DFT results

- elpasolite CLYC: r²SCAN+rVV10 and r²SCAN Fröhlich coupling constant α for electrons 6.11, hole polaron coupling constant (Froehlich alpha) 7.46, average energy of the polar longitudinal-optic modes 29 meV
- vanadium-gallium (P63/mmc, #194): DFT-PBEsol V/N 13.5 Å3/atom
- TiVCr (I4mm): DFT (r2SCAN) R at λ = 450 nm 52 %, R at λ = 550 nm 52 %, R at λ = 633 nm 53 %, R at λ = 650 nm 54 %
- Nb2O2(Se2O5)(SeO3)2 (Pc), O vacancy, site 2a at 0.59 0.1 0.33: r²SCAN with HSE06 band edges (remark: further charges may be stable) ZPL position for hole capture by a center of charge 0 1.92 eV, d_FC (hole capture, initial charge state 0) 0.99 eV, mean phonon energy E_ph for capture of a hole by the 0 charge state 66 meV, classical barrier ΔE_b for non-radiative hole capture in the 0 charge state 0.21 eV, luminescence peak if a centre of charge 0 captures a hole radiatively 0.92 eV, spectral width of the emission at room temperature (h⁺ capture, initial q = 0) 0.65 eV
- Ag2SiTe3 (Cc, #9), Te vacancy, crystallographic site 4a located at 0.39, 0.42, 0.11: r²SCAN+rVV10 with HSE06 band edges ZPL position for hole capture by a center of charge -1 0.95 eV, d_FC (hole capture, initial charge state -1) 0.14 eV, mean phonon energy E_ph for capture of a hole by the -1 charge state 16 meV, lower-bound Huang-Rhys factor for capture of a hole by the defect with charge -1 8.5, classical barrier ΔE_b for non-radiative hole capture in the -1 charge state 1.19 eV, luminescence peak if a centre of charge -1 captures a hole radiatively 0.81 eV
- Cu3Au (111) deposited on TeO2 (101): r²SCAN+rVV10 (remark: this method failed a lab check: a work of adhesion's change between two substrates) ideal work of separation (W_sep) 0.76 J m-2, adhesion work (no more than twice the surface energy of the metal) 0.76 J m-2, wetting angle θ 122 °
- Cs2AgCo3F12 (C2/m, #12): r²SCAN+U formation energy relative to the convex hull 0.0 meV per atom, ρ 4.50 g/cm^3
- hexagonal perovskite Ba5Ta4O15: DFT (r2SCAN) ΔE_f -3.31 eV atom⁻¹
- SrGd2O4 (Fd-3m, #227): DFT (r2SCAN) net magnetization 0.00 Bohr magnetons per atom
- Sr3Rh7Si2 (R-3m): DFT (r2SCAN) bulk modulus B_0 117 GPa
- rocksalt aluminum nitride: DFT (r2SCAN) phononic thermal conductivity κ_ph parallel to the crystallographic a axis at room temperature from the BTE at the r2SCAN level 75.43 W/mK, lattice thermal cond. κ_latt ∥ b (T = 300 K, r2SCAN, Boltzmann eq.) 75.43 W/mK, c-axis lattice thermal conductivity at room temperature from the Boltzmann transport equation with r2SCAN 75.43 W/mK, phonon mean-free-path at a normalised accumulated thermal conductivity of 0.5 at room temperature (Peierls–Boltzmann equation, r²SCAN) 66.4 nm, Tr(κ_L)/3 of the isotopically pure material at room temperature (BTE, r2SCAN functional) 75.47 W/mK, four-phonon contribution to the total scattering rate of heat-carrying phonons at room temperature (BTE, r2SCAN) 5.0 % [observed: AlN (P63mc): thermal conductivity 285 W/(m K) (295 K), thermal conductivity 2.5 W/(cm K) (single crystal, 300 K, grown by sublimation)]
- ZrPdSn (F-43m): HSE06+SOC thermopower of the undoped material at room temperature assuming DOS-proportional scattering -460 μV K⁻¹, thermopower of the undoped material at 600 K assuming DOS-proportional scattering -276 μV K⁻¹, thermopower of the undoped material at 900 K assuming DOS-proportional scattering -202 μV K⁻¹
- SrMo4O12 (Im-3m): r²SCAN+U imaginary dielectric function ε_2 (interband only) at 0.5 eV 3.9, imaginary dielectric function ε_2 (interband only) at 0.75 eV 0.99, imaginary dielectric function ε_2 (interband only) at 1 eV 0.36, imaginary dielectric function ε_2 (interband only) at 1.25 eV 0.16, imaginary dielectric function ε_2 (interband only) at 1.5 eV 0.08, imaginary dielectric function ε_2 (interband only) at 2 eV 0.04
- Na3Sc3Ga2N6 (P-6): mBJ theoretical direct gap E_g,dir 0.967 eV
- TiTaO4 (I41md, #109): r²SCAN+U with independent particles and r²SCAN+U's gap, where absorption reaches 1 per μm (remark: 0.68 eV above the gap) photon energy at which the absorption coefficient reaches 1 μm⁻¹ 1.94 eV
- ZnIn2Te2S2 (P1, #1): r²SCAN+rVV10 and r²SCAN (remark: signs depend on the cell's orientation) piezoelectric modulus e11 0.06 C/m², piezoelectric modulus e12 0.06 C/m², piezoelectric modulus e13 0.06 C/m², piezoelectric modulus e14 0.14 C/m², piezoelectric modulus e15 -0.06 C/m², piezoelectric modulus e16 -0.01 C/m²